First-principles data

Within DFT-PBEsol, ZnHg3Te4 (P-43m) is found to have a transverse speed of sound in a polycrystal of 1.439 km/s and an elastic Debye temperature of 150.2 K.

MgYLiSb2 (P3m1) was studied in DFT-r2SCAN, where its static permittivity equals 20.

rock-salt SrTe (Fm-3m) was studied in PET-OMAD-S (machine-learned potential), where its volume equals 36 Å³/atom.

ZnKSb (P6_3/mmc) was studied in DD-RSH-CAM with spin-orbit coupling, where its calculated excess of the least direct gap over the band gap by DD-RSH-CAM equals 0.00 eV.

Within DFT-PBE, CoFe3Sc2 (R-3m) is found to have a density of 6.18 g/cm³, an energy above competing phases of -3 meV/atom, a cohesive energy of 4.97 eV/atom and a states at Fermi level of 0.68 per eV per atom.

Within DFT (LDA), GaAlNP (R3m) is found to have a volume of 15 Å³/atom.

Al2BeC2 (Pnma) (compare: mixture) was studied in LDA against the same mixture, where its energy in LDA above the mixture of its competing phases equals 34 meV per atom.

t-zirconium oxide was studied in HSEsol, where its calculated band gap equals 5.7 eV. Experimentally, ZrO2 (P42/nmc) has a band gap of 5.8 eV (tetragonal).

YCsTe2 (R-3m) was studied in DFT-PBEsol, where its elastic Debye temperature equals 179.0 K.

Within DFT-PBEsol, titanium(II) chloride (Fm-3m) is found to have a lowest optical phonon at the zone centre (negative if imaginary) of 192.8 cm⁻¹.

Within PBE0@PBE, MgCdSe2 (R-3m) (on the lattice of MgZnSe2) is found to have a calculated smallest direct gap of 2.439 eV.

anti-CdCl2-type cesium monoxide (3 GPa) was studied in HSE06@PBE, where its calculated band gap equals 3.2 eV. When Cs2O (R-3m) at ambient pressure is measured, the band gap is 2.0 eV (approximate).

Within DFT-r2SCAN, Ga4GeSiS2 (I-4) is found to have an electronic permittivity of 10.64, a lowest optical vibration at Γ of 82 cm⁻¹ and a highest vibration at Γ, with the longitudinal shift of 402 cm⁻¹.

Within MS2, Mg2ZnO3 (I4/mmm) (+2.25% biaxial strain in the (001) plane, other dimensions held) is found to have a hole mass (harmonic mean over directions) of 0.875 m_e.

actinium(III) oxide (P-3m1) was studied in DFT-r2SCAN, where its density equals 9.09 g/cm³ and its cohesive energy equals 6.71 eV/atom. As measured, it has a density of 9.19 g/cm³ (hexagonal La2O3 type, X-ray diffraction).

Within PET-MAD-S 1.6+D3(BJ) (machine-learned potential), a freestanding sheet of HfSSe (180°-twisted bilayer, S-on-S stacking) is found to have a binding energy of the two layers of 0.328 J/m².

mercury dichloride (Pnma) was studied in r2SCAN+D4, where its volume equals 27 Å³/atom. Experiment gives it a volume of 27.37 Å³/atom (diffraction).

Within DFT-r2SCAN, GaGeP (Pmn2_1) is found to have an energy of formation of -0.3 eV/atom.

Within r2SCANh, Sr4Lu6O13 (C2/m) is found to have a volume of 14 Å³/atom.

MnBrCl (P2_12_12) was studied in r2SCAN+U+rVV10, where its largest atomic moment equals 4.48 μB, its magnetisation equals 0.00 T and its lead of parallel spins over the best other order equals -29 meV per magnetic atom.

Within r2SCAN+rVV10, Li2KBAs2 (I4/mmm) is found to have a net moment of 0.0 μB/atom.

silver antimony ditelluride (R-3m) was studied in rSCAN, where its energy of formation equals -0.1 eV/atom. As measured, AgSbTe2 (Fm-3m) has a formation enthalpy of -0.115 eV/atom (298 K, EMF).

Within PET-OMAD-S+D3(BJ) (machine-learned potential), a freestanding sheet of Bi4SSeTe4 (C2/m) (2 monolayers) is found to have a cleavage energy of 0.7 J/m2.

Within DFT-PBEsol, beta-silver(I) iodide is found to have a volume of 34 Å³/atom. When AgI (P63mc) is measured, the volume is 34.03 Å³/atom (diffraction).